First-principles data

## tetragonal LiCa$_{3}$La$_{3}$Mg$_{6}$Au$_{8}$Te$_{6}$ in P4/nmm, wavelength: 633, thickness: 10
r²SCAN results
lowest plasma energy ħω_p over all polarisations: 0.04 eV
principal plasma energy ratio ħω_p,mid/ħω_p,max: 1
reflectivity at 633 nm: 65 %
plasmonic quality factor −ε$_{1}$/ε$_{2}$ at 633 nm: 0.89
L* value: 81
CIELAB a*: -1

## B substituting for Ge or Si at the SiO$_{2}$/Si$_{0.75}$Ge$_{0.25}$(001) interface, sheet concentration of 1.66×10¹⁴ atoms/cm²
HSE results
remark: includes band bending; an idealized interface; this method failed its lab check
dopant-induced potential step at the SiO$_{2}$/Si$_{0.75}$Ge$_{0.25}$ interface (positive when SiO$_{2}$ bands rise relative to Si$_{0.75}$Ge$_{0.25}$): 0.48 eV

## SiP2O7 in P21/c, at 300 K
r²SCAN results
third-order anharmonic force in classically sampled thermal configurations as a percent of the harmonic force: 11
four-phonon scattering as a percentage of all scattering of heat-carrying phonons: 4
coherence contribution to lattice thermal conductivity in percent: 2

## MoPt4 in I4/m
Eliashberg theory (on r2SCAN's linear response, with PBEsol's spin-orbit correction) results
r2SCAN electronic specific heat coefficient γ, including any spin-orbit correction: 11.42 mJ/(mol K²)
anisotropic Eliashberg T$_{c}$ (r2SCAN, with any spin-orbit correction): 0.1 K
EPC constant λ: 0.36
isotropic Eliashberg T$_{c}$: 0.0 K
r2SCAN λ⟨ω²⟩ with spin-orbit correction where applied: 97 meV²
α²F-weighted log-average phonon energy from r2SCAN, including any correction for SOC: 14.8 meV

## perite (PbBiO$_{2}$Cl)
HSE results
theoretical minimum vertical gap between the valence and conduction bands: 3.10 eV
theoretical SOC-corrected band gap: 2.90 eV
theoretical lowest direct bandgap including spin-orbit interaction: 2.92 eV
experimental value: optical gap = 2.45 eV (at an unstated temperature, by diffuse reflectance, on a powder)

## hexagonal BaMo$_{3}$Se$_{3}$ in P6$_{3}$/m, neutral vacant Ba site, Ba-rich
r²SCAN results
formation energy before geometry optimization: 2.37 eV
total moment difference (final − initial): 0.0 μB

## columbite-type magnesium metavanadate, N incorporated on the O sublattice, 8d: 0.25, 0.36, 0.4
r2SCAN with HSE06 band edges results
remark: further charges may be stable
ε(3+/2+) − E$_{v}$: 1.17 eV
E$_{c}$ − ε(3+/2+): 2.39 eV
ε(2+/+) − E$_{v}$: 1.46 eV
E$_{c}$ − ε(2+/+): 2.10 eV
ε(+/-) − E$_{v}$: 1.89 eV
E$_{c}$ − ε(+/-): 1.67 eV

## monoclinic BiIrF$_{8}$ in P2$_{1}$/m
r2SCAN+rVV10 results
Pugh's ratio B/G: 2.66
speed of longitudinal sound waves: 2.85 km s⁻¹
transverse sound velocity: 1.42 km s⁻¹
mean sound velocity v$_{m}$: 1.60 km s⁻¹
θ$_{D}$: 196 K
κ$_{L}$,min: 0.54 W/(m K)

## Al2SiAs2Se2 in P-42m, (101) surface
r2SCAN+rVV10 results
remark: may be polar
γ$_{surf}$: 0.80 J m⁻²

## Si3Ge2Sn in Imm2
DFT-LDA results
hole conductivity effective mass (directional harmonic mean): 0.146 m0
shear modulus (VRH average): 53.72 GPa
VRH Young's modulus: 130.9 GPa
Hill-averaged Poisson ratio: 0.219
empirically estimated Vickers hardness: 8.111 GPa

## Y2MoTiO7 in I4_1/a, configurationally random alloy
HSE results
theoretical band gap: 1.45 eV

## B3O3N in Cm
diffusion Monte Carlo on cohesion (with LDA's fixed nodes, against r2SCAN) results
change in cohesive energy on going from DFT to diffusion QMC: -0.02 eV atom⁻¹

## sulvanite copper niobium selenide in P$\bar{4}$3m, electron transport
HSE06 + SOC results
peak τ-scaled power factor σS²/τ at 300 K: 14 ×10¹⁰ W/(m K² s)
peak τ-scaled power factor σS²/τ at 600 K: 34 ×10¹⁰ W/(m K² s)
peak τ-scaled power factor σS²/τ at 900 K: 46 ×10¹⁰ W/(m K² s)

## tetragonal Rh$_{3}$Zn$_{2}$Ga in P4/mmm
r²SCAN results
optical dielectric constant (real part, 633 nm): 0.54
imaginary permittivity ε″ at 633 nm: 15

## BaTiO$_{3}$(100) [P4mm] grown on Zn$_{3}$P$_{2}$(001) [P4$_{2}$/nmc]
r2SCAN+rVV10 results
work of separation per unit area: 0.95 J m⁻²
shortest nearest-neighbour distance across the interface: 1.94 Å
potential step due to the interface dipole: -2.32 eV

## orthorhombic Cs$_{2}$SbF$_{5}$ in Cmcm
r²SCAN results
effective mass of electrons: 1.40 m0

## trigonal Rb$_{3}$As$_{5}$O$_{9}$ in P31m
r2SCAN shifted to the HSE06 gap results
refractive index extrapolated to infinite wavelength: 1.74
high-frequency relative permittivity: 3.01
refractive index n (λ = 589 nm): 1.77
zero-frequency electronic birefringence Δn(0): 0.034
birefringence (λ = 589 nm): 0.045
Abbe number (ν$_{d}$): 28

## cubic LiCaRhH$_{6}$ in F$\bar{4}$3m
r²SCAN results
E$_{f}$: -0.58 eV atom⁻¹

## tetragonal ordered BaCd$_{0.5}$Zn$_{0.5}$AsF in P$\bar{4}$m2
r²SCAN results
size of the As NMR quadrupolar coupling C$_{Q}$: 16.4 MHz
As NQR frequency ν$_{NQR}$ (highest line): 9.21 MHz

## Sr2NBr in P63/mmc
r2SCAN+rVV10 results
mean Bader atomic volume of strontium: 19.0 Å^3
mean Bader atomic volume of nitrogen: 22.7 Å^3
mean Bader atomic volume of bromine: 35.9 Å^3

## RhSi in P21/c, (010) surface, ending in RhSi over RhSi
r²SCAN results
work function φ: 4.52 eV

## monoclinic Sc$_{5}$GeS$_{5}$ in C2/m
r²SCAN results
remark: metallic, and in good metals electrons carry most of the heat
electronic thermal conductivity from the Wiedemann–Franz law at 300 K: 28 W/(m K)
Pugh's ratio B/G: 1.43
speed of longitudinal sound waves: 6.80 km s⁻¹
transverse sound velocity: 4.09 km s⁻¹
mean sound velocity v$_{m}$: 4.53 km s⁻¹
θ$_{D}$: 498 K
κ$_{L}$,min: 1.1 W/(m K)

## Ba8Au3In2 in Cmmm
r²SCAN results
ratio of absorption cross-section to particle volume for a small sphere suspended in water at wavelengths of 400 to 700 nm: 33 μm²/μm³
ratio of absorption cross-section to particle volume for a small sphere suspended in water at wavelengths of 700 to 1350 nm: 11 μm²/μm³

## triclinic Bi4Al3GaO12 in No. 2, in the unit cell of Y4Al3GaO12
r²SCAN results
theoretical minimum direct band gap: 3.341 eV

## Li$_{2}$Se(110) [Fm$\bar{3}$m]/PbTiO$_{3}$(100) [P4mm] heterojunction
r2SCAN+rVV10 with HSE06 band edges results
hole barrier from the film into the substrate: 1.32 eV
electron barrier from the substrate into the film: 2.14 eV

## BaF in R-3m
r²SCAN results
E$_{f}$: -3.05 eV atom⁻¹

## YLuTa2S8 in P2/m, 1 + 1 superlattice
rVV10 results
shear modulus (VRH average): 24.70 GPa
VRH Young's modulus: 60.87 GPa
Hill-averaged Poisson ratio: 0.232

## monoclinic Tl$_{2}$BeBr$_{4}$ in P2$_{1}$/m
r2SCAN+rVV10 results
hull distance: 9 meV atom⁻¹
cohesive energy of the solid: 3.14 eV atom⁻¹
volumetric mass density: 5.81 g/cm³
formation energy per atom including spin-orbit coupling: -1.008 eV atom⁻¹

## trigonal MnFe in P$\bar{3}$m1
r²SCAN results
ε″ (interband, 0.5 eV): 109
ε″ (interband, 0.75 eV): 59
ε″ (interband, 1 eV): 41
ε″ (interband, 1.25 eV): 31
ε″ (interband, 1.5 eV): 23
ε″ (interband, 2 eV): 21

## cubic SiH$_{4}$ (silicon tetrahydride) in I$\bar{4}$3m, under biaxial strain of -2.4% in the (111) plane
HSE06+BSE results
binding energy of the lowest Q = 0 exciton: 1.843 eV
first bright exciton energy E$_{X}$: 6.391 eV
refractive index at 589 nm including excitonic effects: 1.746

## trigonal RbTlNiBr$_{6}$ in P312
HSE results
maximum absolute local magnetic moment on Ni (atomic-sphere integration): 1.66 μB

## hexagonal Sc$_{3}$InB$_{4}$ in P$\bar{6}$m2
r²SCAN results
magnetic moment per atom: 0.00 Bohr magnetons per atom